At the r²SCAN level, TiFe5 (Cmmm) shows a volumetric mass density of 7.44 g/cm^3.

According to r²SCAN, VWMo3 (Cmcm) has a V 3d PDOS at EF (states/eV/V atom) of 0.52, a W 5d PDOS at EF (states/eV/W atom) of 0.28 and a Mo 4d PDOS at EF (states/eV/Mo atom) of 0.30.

At the r²SCAN level, CuZrO3 (Pnma) shows a ΔEf of -2.40 eV/atom.

According to r2SCAN+rVV10, GaSe on MoSSe has an interface binding energy of 14.53 meV/Å^2, a separation between the two sheets of 3.576 Å and an interface dipole of -0.028 eV.

At the r²SCAN level, LiLuCu2F8 (I422) shows a distance between the nearest copper and fluorine atoms of 1.89 Å, a distance between the nearest lutetium and fluorine atoms of 2.23 Å and a distance between the nearest lithium and fluorine atoms of 2.28 Å.

At the r2SCAN+rVV10 level, C7H10B2O5 (P-1) shows an energy above the hull (EAH) of 207 meV atom⁻¹, an atomization energy per atom of 5.03 eV/atom and a volumetric mass density of 1.50 g/cm^3.

According to HSE06, with r2SCAN's spin-orbit correction and a shift set by hand, AgCuHgSiS4 (I-4) (wavelength: 850, thickness: 800, diameter: 10, bias: 2.8, gap: HSE06, bands: hse06, shift: -0.42) (remark: with an input set by hand) has a computed photodiode band gap of 1.02 eV.

According to r²SCAN, WMo2Al8 (C2/m) has an ε″ (interband, 3 eV) of 20 and an ε″ (interband, 5 eV) of 17.

At the r²SCAN level, KAc2OsSe6 (Fm-3m) shows a volumetric mass density of 6.820 g/cm^3, a nearest-neighbor distance averaged over all atoms of 2.720 Å, an a of 10.41 Å and a mean distance d_avg of the 6 nearest atoms from the K site of 2.764 Å.

At the r²SCAN level, NbMn2P12 (C2/c) shows a largest local moment of 0.48 μB, a magnetization of 0.00 T and a ferromagnetic stabilization energy relative to the lowest competing magnetic order of -32 meV per magnetic atom.

At the r2SCAN+U level, CsLiNpCl6 (P-31c) shows an opposite-spin valence band edge below the VBM of 0.57 eV and a CBM offset between the two spin channels of 0.67 eV.

At the HSE06 level, Hf2CAl (R3m) shows a computed bandgap energy of 0.00 eV.

According to derived from the RPA on the volume (on r2SCAN's orbitals), MgAlO(PO4) (P21/c) has a density calculated in the random-phase approximation of 2.696 g/cm^3. In experiments on MgAlO(PO4) (α, monoclinic), the density is 2.71 g/cm³ (calculated from X-ray cell).

According to HSE06+SOC, hole-type charge carriers in Sr3TeS2 (P-3m1) has a Seebeck coefficient α for a doping density of 1e+18/cm³ at 300 K of 460 uV/K, a Seebeck coefficient α for a doping density of 1e+19/cm³ at 300 K of 266 uV/K, a Seebeck coefficient α for a doping density of 1e+20/cm³ at 300 K of 98 uV/K and a Seebeck coefficient α for a doping density of 1e+21/cm³ at 300 K of 19 uV/K.

At the r²SCAN level, Ba3Y2H2O5 (Imm2) shows a band gap pressure coefficient of 5.0 meV/GPa, a computed band gap volume deformation potential of -0.33 eV, a computed aV (lowest direct gap) of 0.04 eV and a hydrostatic bulk modulus of 65.2 GPa.

According to r2SCAN+rVV10, Ba4BiTe3 (Pm-3m) has a small-sphere absorption in water over the 400–700 nm range of 5.6 μm²/μm³ and a small-sphere absorption in water over the 700–1350 nm range of 2.4 μm²/μm³.

At the r²SCAN level, HfV6Sn4 (R-3m) shows a ρλ along the worst axis of 52.1 ×10⁻¹⁶ Ω m² and a spin polarization P of the electric current of 16 %.

At the PET-OMat-S (machine-learned potential) level, La on the Ba site in Ba2TiRuO6 (I4/mmm) (1 in 6) shows a ΔE_sub of -1.91 eV.

According to r²SCAN, NaBaAlH6 (F-43m) has a volumetric mass density of 2.83 g/cm^3, a signed distance to the hull of all other phases (positive above) of 4 meV atom⁻¹ and an atomization energy per atom of 2.71 eV/atom.

According to HSE06, SrNb2O6 (P-31m) (-0.8% biaxial strain in the (0001) plane) has a computed direct band gap of 5.443 eV, an E_strain of 2.038 meV atom⁻¹ and a mean in-plane normal stress in the tension-positive convention of -2.651 GPa. In experiments on unstrained SrNb2O6 (P21/c), the band gap is 4.18 eV (powder, UV-vis diffuse reflectance absorption edge).

According to r2SCAN+rVV10, bilayer NbCoTe2 (remark: this method failed a lab check: work of separation) has an ideal work of separation of 0.37 J/m².

At the r²SCAN level, Li2ZnSiO4 (P21/c) shows an elastic stiffness constant C11 of 150 GPa, an elastic stiffness constant C12 of 58.9 GPa, an elastic stiffness constant C13 of 62.1 GPa, an elastic stiffness constant C22 of 179 GPa, an elastic stiffness constant C23 of 87.6 GPa and an elastic stiffness constant C33 of 150 GPa.

According to r²SCAN, SrMgAg2 (P63/mmc) has a n(Ag 4d) per atom summed over filled states of 9.9 and an occupied Ag 4d band center relative to the Fermi level of -5.16 eV.

At the PBEsol level, ordered Rb0.5K0.5TlBr0.5Cl1.5 (Pm) shows a lowest zone-centre optic mode frequency (negative when imaginary) of 26.69 cm^-1, an average ε∞ of 3.312 and a long-wavelength refractive index n∞ averaged over polarisation directions of 1.820.

According to r²SCAN, SrCuAu4Ga2 (R-3m) has an electric field gradient Vzz at Sr of -0.58 ×10²¹ V/m², a quadrupole asymmetry parameter for strontium of 0.00, a modulus of the strontium nuclear quadrupole coupling e²Qq/h of 4.28 MHz, a maximum strontium nuclear quadrupole resonance (NQR) frequency of 0.713 MHz, an electric field gradient Vzz at Cu of 0.92 ×10²¹ V/m² and a quadrupole asymmetry parameter for copper of 0.00.

According to r2SCAN+U, a random solid solution of BiFexAl1−xO3 (x = 0.5) (R3c) has a ΔH_mix of 14.5 meV atom⁻¹, an alloy interaction parameter of 0.290 eV per shared site, a net magnetic spin moment μ_spin of 0.00 μ_B/atom, a volumetric mass density of 8.35 g/cm^3 and a deviation from Vegard's law, (V − V_Vegard)/V_Vegard of 0.5 %.

According to r2SCAN+rVV10, C8H8FNO (Cc) has an electric field gradient Vzz at O of -15.0 ×10²¹ V/m², a quadrupole asymmetry parameter for oxygen of 0.33, a modulus of the oxygen nuclear quadrupole coupling e²Qq/h of 9.30 MHz, a maximum oxygen nuclear quadrupole resonance (NQR) frequency of 2.73 MHz, an electric field gradient Vzz at N of -6.11 ×10²¹ V/m² and a quadrupole asymmetry parameter for nitrogen of 0.54.

According to r²SCAN, MgAgZn (P-6m2) has a lowest zone-centre optic mode frequency (negative when imaginary) of 52.56 cm^-1.

According to r²SCAN, Ba9TeSe2 (C2/m) has a N(E) within ~0.4 eV of EF of 1.216 states/eV per atom, an isotropic shear modulus μ (Hill approximation) of 4.51 GPa, an E_VRH of 12.16 GPa, a Γ-point frequency of the computational cell's topmost phonon branch of 115.5 cm^-1, a mixing enthalpy with respect to R-3m Ba3Se and R-3m Ba3Te of 3.602 meV atom⁻¹ and a νH of 0.348.

At the r²SCAN level, Sr2GaCmO5 (Fmmm) shows a Cm 5f PDOS per atom integrated over occupied states of 7.1, an occupied Cm 5f band center relative to the VBM of -1.18 eV, a n(O 2p) per atom summed over filled states of 5.1 and an occupied O 2p band center relative to the valence band maximum of -2.33 eV.

At the r2SCAN+rVV10 level, LaSb3 (C2/m) shows an ε″ (interband, 0.5 eV) of 40, an ε″ (interband, 0.75 eV) of 28, an ε″ (interband, 1 eV) of 25, an ε″ (interband, 1.25 eV) of 26, an ε″ (interband, 1.5 eV) of 24 and an ε″ (interband, 2 eV) of 24.

At the r²SCAN level, CsPo2O6 (Fd-3m) shows a modulus of elasticity in shear of 58.2 GPa, a Young's modulus of 144 GPa, a negative ratio of transverse to axial strain of 0.23, a volumetric mass density of 6.58 g/cm^3, a hydrostatic bulk modulus of 89.7 GPa and an elastic anisotropy index Aᵁ of 0.06.